composition, source, volume of the conventional unit cell [Å³]
"Ba2MgMoO6 (Fm-3m, 40 atoms per cell)", experimental, 528.3
"TmInRh (P-62m, 9 atoms per cell, diffraction)", experimental, 183.9
"C8H20N6NiS2 (P-1, Z = 1, 180 K, diffraction)", experimental, 343.4
"ScH6Br3N2 (P-1, 48 atoms per cell, 293 K, diffraction)", experimental, 749
"LaSb (Fm-3m, Z = 4, powder, X-ray diffraction)", experimental, 273.4
"Mg(ScSe2)2 (Fd-3m, Z = 8, powder X-ray diffraction)", experimental, 1378
"C6H12O3NCl (P21, 46 atoms per cell, 90 K, diffraction)", experimental, 404.1
"Ba3AlHO4 (Pnma, Z = 4, 293 K, diffraction)", experimental, 619.3
"V2O3 (corundum, R-3c, hexagonal axes, Z = 6)", experimental, 297.1
"CdTe (zincblende, F-43m, 8 atoms per cell, 300 K)", experimental, 270.8
"GdCo2 (cubic, Fd-3m, 24 atoms per cell)", experimental, 389
"Sr (fcc, Fm-3m, 4 atoms per cell, 298 K)", experimental, 222.5
"Dy3Ag4Sn4 (Immm, Z = 2, powder diffraction)", experimental, 498.6
"LuPO4 (zircon, I41/amd, Z = 4)", experimental, 274.7
"Cs3Fe2Br9 (P63/mmc, 28 atoms per cell, 299 K, diffraction)", experimental, 915.7
"Li7VN4 (P-43n, Z = 8, diffraction)", experimental, 886.5
"SnPd (Pnma, 8 atoms per cell, diffraction)", experimental, 149.9
"Na2P3H27N8 (P21/m, Z = 2, 123 K, diffraction)", experimental, 812.9
"PrInS2O (P4/nmm, Z = 2, 146 K, diffraction)", experimental, 202.8
"Sn (Fd-3m, 8 atoms per cell, 90 K)", experimental, 272.5
"LiNb3O8 (P21/c, Z = 4, diffraction)", experimental, 546.8
"Ta2VO6 (P42/mnm, Z = 2, diffraction)", experimental, 198.8
"Mn3Si (DO3, Fm-3m, 16 atoms per cell)", experimental, 187.3
"CeAgMg (P-62m, 9 atoms per cell)", experimental, 229.5
"HgBa2Ca2Cu3O8 (tetragonal, P4/mmm, Z = 1, with unspecified excess oxygen)", experimental, 236.3
"Ta2C (anti-CdI2 type, P-3m1, Z = 1, neutron powder diffraction)", experimental, 41.21
"Ba2FeReO6 (Fm-3m, 40 atoms per cell)", experimental, 521.7
"SiO2 (α-cristobalite, P41212, 12 atoms per cell, 303 K)", experimental, 171
"HS2NCl2O4 (P21/c, Z = 4, diffraction)", experimental, 663.6
"C6H7O2N2Br (Fdd2, 288 atoms per cell, 293 K, diffraction)", experimental, 3186
"B4C (R-3m, hexagonal axes, Z = 9, powder XRD)", experimental, 327.5
"Pt3O4 (Pm-3n, Z = 2)", experimental, 173.7